First-principles data

Within r2SCAN, Sc<sub>3</sub>CP (#63) is found to have a d ln μ/d ln V of the magnetic moment μ of 0.56 and a modulus of hydrostatic compression of 112 GPa.
Experimentally, BiSCl (Pnma) has a band gap of 1.9 eV (powder). Within DD-RSH-CAM, BiSCl (#11) is found to have a computed electronic band gap of 2.68 eV.